Simulation summary

ScZrSi2As2 (P4mm) by r2SCAN meta-GGA → average volume per atom 18.3 A^3/atom
SrTiO₃ (R3̄, no. 148), (101̄0) biaxial strain, ε = -1.5% by r2SCAN meta-GGA → average volume per atom 13.0 A^3/atom; vs measured: unstrained SrTiO3 (Pm-3m): volume 11.91 Å³/atom (diffraction)